compound; symmetry; theory; result; expt.
pyrite-type RhSe2; Pa-3; DFT-PBEsol; "softest optical mode frequency at q = 0 (negative if unstable) 62.73 cm⁻¹; mean coefficient of linear thermal expansion at T = 300 K 7.330 ppm/°C; mean Gruneisen parameter ⟨γ⟩ (300 K) 1.347; heat capacity Cp at 300 K 72.87 J/(mol K); S at 298.15 K 100.86 J/(mol K)"; -
rock-salt BaS; Fm-3m; DFT-PBE; "mean coefficient of linear thermal expansion at T = 300 K 14.66 ppm/°C; mean Gruneisen parameter ⟨γ⟩ (300 K) 1.537; heat capacity Cp at 300 K 49.16 J/(mol K); S at 298.15 K 80.86 J/(mol K)"; linear thermal expansion coefficient = 12 10⁻⁶/K (cubic, 298 to 1273 K), heat capacity = 49.4 J/(mol K) (298.15 K, evaluated compilation), standard entropy = 78.2 J/(mol K) (cubic, 298 K)